rhombohedral Bi, at 2 GPa; r²SCAN; volume 34.4 Å³/atom; vs measured: Bi (R-3m) at ambient pressure: volume = 34.99 Å³/atom (4 K, diffraction)
zinc-blende CdTe (F-43m); PBE; hole mass (harmonic mean over directions) 0.139 m_e; vs measured: hole mass = 0.66 m_e (zincblende, 77 K)